SrHfPd$_2$ in P4/mmm, No. 123 by PBEsol -> V/N 21 Å^3/atom
Sr$_3$MoO$_6$ in R-3, No. 148 by r²SCAN -> V/N 16 Å^3/atom
NbVSe$_4$ in Pm, No. 6 by rVV10 -> V/N 22 Å^3/atom
LiAc$_2$AgO$_4$ in P4/mmm, No. 123 by r2SCANh -> V/N 16 Å^3/atom
Nb$_3$Mo$_{13}$ in Amm2, No. 38, under biaxial strain of -1.6% in the (001) plane by CHGNet 0.3.0 (machine-learned potential) -> V/N 16 Å^3/atom
Ba2LaNbO6 in Fm-3m by r²SCAN -> V/N 16 Å^3/atom; vs observed: Ba2LaNbO6 (C2/m): volume 15.61 Å³/atom (300 K, diffraction)
CaPdAuGa$_2$ in P4/nmm, No. 129 by r²SCAN -> V/N 19 Å^3/atom
Rb2NaNbSe4 in Fddd by r2SCAN+rVV10 -> V/N 34 Å^3/atom
TlBiO$_2$ in I-4, No. 82 by r²SCAN -> V/N 20 Å^3/atom
Fe$_4$CoAs$_4$ in I4/m, No. 87 by PBEsol -> V/N 13 Å^3/atom
chalcopyrite ZnSiAs2 in I-42d, at 2 GPa by PBEsol -> V/N 21 Å^3/atom
Zr$_2$TcRh in Fm-3m, No. 225 by r²SCAN -> V/N 18 Å^3/atom
Ca$_2$Pd$_6$Si in R-3m, No. 166 by PET-OMat-S (machine-learned potential) (remark: doubtful) -> V/N 18 Å^3/atom
La$_7$Co$_2$Bi$_3$ in Cmmm, No. 65 by r2SCAN+rVV10 -> V/N 30 Å^3/atom
V$_2$Hg$_2$C in P-3m1, No. 164 by r²SCAN -> V/N 15 Å^3/atom
Rb3Pd2F7 in I4/mmm by r²SCAN -> V/N 17 Å^3/atom
(HBr)2(Se2Br2) in P1 by r2SCAN+rVV10 -> V/N 28 Å^3/atom
GeSiTe3 in P-31m by vdW-DF-cx -> V/N 28 Å^3/atom
CdIn$_2$Te$_2$Se$_2$ in C2, No. 5 by PBEsol -> V/N 31 Å^3/atom
Ni$_2$Co$_3$Ru$_5$ in Amm2, No. 38, Amm2 configuration, 30% heteroatomic pairs by MACE-MPA-0 (machine-learned potential) -> V/N 13 Å^3/atom
ScZr2Ni in P4mm by r²SCAN -> V/N 20 Å^3/atom
C$_{10}$H$_{12}$CoN$_2$O$_8$P$_2$ in P-1, No. 2 by r2SCAN+rVV10 -> V/N 10 Å^3/atom
WAs$_2$ in Cmc2$_1$, No. 36, nonmagnetic calculation by r2SCAN+rVV10 -> V/N 17 Å^3/atom
MgHgS2 in Pmc21 by PET-OMat-S+D3(BJ) (machine-learned potential) -> V/N 24 Å^3/atom